First-principles data

Formula	Symmetry	Functional	Remark	top zone-centre optical mode [cm⁻¹]	measured
halite (sodium chloride)	-	GGA-PBEsol	without LO-TO splitting	167	NaCl (Fm-3m): highest zone-centre phonon = 164 cm⁻¹ (film, far-infrared transmission)
VWGe$_4$	P4/mmm	MACE-MPA-0 (machine-learned potential)	without LO-TO splitting	228	-